Computed values

compound; symmetry; case; functional; remark; result; expt.
Sr2Ni3O5; Cmmm; -; PET-OMat-S (machine-learned potential); without LO-TO splitting; highest phonon wavenumber at q = 0 (without LO–TO splitting) 603 cm-1; -
cubic ScNiSb(110)/cubic BeSe(110) heterostructure; -; -; r2SCAN+rVV10 with HSE06 band edges; -; "valence band offset E_v(film) − E_v(substrate) 1.87 eV; conduction band offset E_c(film) − E_c(substrate) -1.11 eV"; -
Rh20As3P8; P4/mmm; -; r2SCAN; -; bulk modulus K 188 GPa; -
amorphous Ge21Sn12Se67; -; -; r2SCAN+rVV10; "a learned potential made the glass; its conductivities tend to be high"; "minimum thermal conductivity at 300 K (Cahill-Pohl model) 0.26 W/m-K; high-temperature limit of the Cahill-Pohl minimum thermal conductivity 0.27 W/m-K; longitudinal acoustic velocity 2.26 km/s; shear wave speed 1.23 km/s"; -
NbWS2Se2; C2/m; nanosheet, 1 layer; HSE06+D3(BJ); doubtful; E_vac − E_F 5.8 eV; -
Bi2Ti4O11; C2/c; H_{i} defect, in the growth that favours it most; r2SCAN with HSE06 band edges; -; "formation energy at the VBM for charge state +1 -1.69 eV; formation energy at the VBM for charge state -1 5.04 eV"; -
SeS; P1; -; r2SCAN+rVV10; -; "vibrational free energy at 50 K 32 meV atom⁻¹; vibrational free energy at 100 K 26 meV atom⁻¹; vibrational free energy at 298 K -30 meV atom⁻¹; vibrational free energy at 600 K -173 meV atom⁻¹; vibrational free energy at 1000 K -422 meV atom⁻¹"; -
Hf4Al2CN; P-3m1; -; r2SCAN; -; "volume-normalised absorption cross-section of a small spherical particle in water over 400–700 nm 14 μm²/μm³; volume-normalised absorption cross-section of a small spherical particle in water over 700–1350 nm 6.5 μm²/μm³"; -
VCrGeC; P-3m1; -; PBEsol; -; "modulus of rigidity 103 GPa; E-modulus 267 GPa"; -
AgCoO2; P63/mmc; Ni_{Co} defect; r2SCAN with HSE06 band edges; -; "number of unpaired electrons in the +1 charge state 0.00; number of unpaired electrons in the 0 charge state 1; number of unpaired electrons in the -1 charge state 2"; -
Ti4W2O; Fd-3m; -; r2SCAN; -; "mass per unit volume 9.40 g/cm^3; E_compound − E_competing phases 215 meV atom⁻¹; cohesive energy 6.05 eV atom⁻¹; electronic density of states at the Fermi level N(E_F) 0.80 per eV per atom"; -
B2 TbZn(110) deposited on CaFe2O4-type SrY2O4(001); -; -; r2SCAN+rVV10; -; "minimum interfacial distance 2.40 Å; interface dipole barrier 2.45 eV"; -
cryolite-type Na3YCl6; -; -; derived from HSE06, and from the study of self-trapping (r2SCAN+rVV10, with the carrier's self-interaction removed); -; computed band-gap energy reduced by the depth of the small hole polaron level 3.70 eV; -
orthorhombic PtBi2; -; -; r2SCAN+rVV10; -; computed band-gap energy 0.0 eV; PtBi2 (Pa-3): band gap 0 eV (a metal, no gap)
Rh3In2Ga; Cmmm; -; r2SCAN; -; "principal component of the electric field gradient at the gallium site -1.16 ×10²¹ V/m²; asymmetry parameter η of the Ga EFG tensor 0.15; magnitude of the Ga quadrupole coupling constant 4.79 MHz; Ga NQR frequency ν_NQR (highest line) 2.40 MHz"; -
SrPtCu; Imma; -; r2SCAN; -; D(E_F) 0.24 per eV per atom; -